Crystal & Space group & Case & Functional & Remark & Result & measured \\
\hline
alpha-silicon nitride & - & As dopant on a N site (As(N)), site 6c at 0.0 0.69 0.04, in the growth that favours it most & r²SCAN with HSE06 band edges & further charges may be stable & formation energy at the VBM for charge state +4 1.87 eV; formation energy at the VBM for charge state +2 1.99 eV; formation energy at the VBM for charge state +1 2.87 eV; formation energy at the VBM for charge state 0 4.22 eV; formation energy at the VBM for charge state -1 9.66 eV & - \\
orthorhombic ZnSc6S4 & No. 63 & - & isotropic Eliashberg theory in r²SCAN & - & Tc (iso. Eliashberg, r2SCAN, incl. any SOC correction) 0.4 K & - \\
LiCaYBr6 & P-31c & Li on Ca's site, in the growth that favours it most & r²SCAN+rVV10 with HSE06 band edges & further charges may be stable & formation energy at the VBM for charge state +1 1.79 eV; formation energy at the VBM for charge state 0 1.62 eV; formation energy at the VBM for charge state -1 2.76 eV & - \\
tetragonal Pd5GeAs & No. 123 & - & DFT (r2SCAN) & - & bare intraband plasma frequency ħω_p 4.04 eV; lowest bare plasma energy over all polarisations 3.89 eV; localised surface plasmon Q factor (−ε1/ε2) for 633 nm light 0.29; solar absorptance of an opaque sample 39 %; daylight transmission at 10 nm thickness 20 %; spectral extent of optical hyperbolicity 0.00 eV & - \\
orthorhombic FeCoNiIr & No. 47 & - & r²SCAN + spin-orbit coupling & - & m_orb(Co) for M ∥ a 0.076 μB; Co orbital magnetic moment (spin quantization axis along c) 0.076 μB & - \\
monoclinic SrB2S4 & No. 14 & - & r²SCAN + spin-orbit coupling & - & valence-band spin splitting Δv 0.00 meV; VB spin-splitting coefficient α 0.00 eV Å; spin splitting of the conduction band 0.00 meV; conduction-band spin-splitting coefficient α 0.00 eV Å & - \\
rhombohedral Li3Cu2Ge2 & No. 166 & - & DFT (r2SCAN) & - & reflectivity for light of wavelength 450 nm 37 %; reflectivity for light of wavelength 550 nm 43 %; reflectivity for light of wavelength 633 nm 64 %; reflectivity for light of wavelength 650 nm 66 % & - \\
trigonal gadolinium indate & No. 156 & 1 + 1 superlattice & DFT (r2SCAN) & - & atomic volume 13.3 Å3/atom & GdInO3 (P63cm): volume 14.27 Å³/atom (273 K, diffraction) \\
Ba2ZnO3 & C2/c & at 300 K & DFT (r2SCAN) & - & lattice thermal conductivity κL in the a direction 1.8 W m-1 K-1; lattice thermal conductivity along the b axis 1.9 W m-1 K-1; κ_lat (c axis) 2.2 W m-1 K-1 & - \\
rhombohedral Ni2FePaO6 & No. 146 & - & r²SCAN+U & - & n-type DOS effective mass 21 m_e; effective density of states in the conduction band at 300 K 2.4e+21 cm⁻³; energy of the next same-spin conduction band above the lowest conduction band 0.00 eV; opposite-spin CB edge relative to the overall CB minimum 0.54 eV; effective mass (holes) 1.9 m_e; DOS effective mass m*_DOS (holes) 2.6 m_e & - \\
NaCu3O2 & Ibam & temperature: 900, bands: hse06, carriers: electrons, doping: 19 & phonons at Γ and the response to a field (r²SCAN+U) & - & effective polar optical phonon energy 20 meV & - \\
triclinic C14H14N12O6Zn & No. 2 & missing N atom (v(N)), site 2i at 0.0 0.1 0.24 & r²SCAN+rVV10 with HSE06 band edges & further charges may be stable & (0/-) defect level above the top of the valence band 2.81 eV; (0/-) defect level below the bottom of the conduction band 1.33 eV & - \\
triclinic CaBi2F12 & No. 2 & - & r²SCAN+rVV10 shifted to the HSE06 gap & - & RI (long-wavelength limit) 1.56; ion-clamped dielectric constant 2.44; refractive index n (λ = 589 nm) 1.58; zero-frequency electronic birefringence Δn(0) 0.024; Δn at 589 nm 0.027; νd 38 & - \\
bixbyite indium oxide & - & Hf dopant on an In site (Hf(In)), site 24d at 0.28 0 0.25 & r²SCAN with HSE06 band edges & further charges may be stable; Its formation energy is below zero at every Fermi level, so either the crystal takes up this defect in bulk, or a competing phase that would limit it isn't listed & (+/0) defect level below the bottom of the conduction band 0.03 eV & - \\
orthorhombic La2AlSn & No. 38 & - & DFT-LDA & doubtful: it includes the strain energy of another functional's geometry & ΔHf -0.60 eV per atom & - \\
C14H17NO & P-1 & - & r²SCAN+rVV10 & - & energy separation between the two highest valence bands 0.06 eV & - \\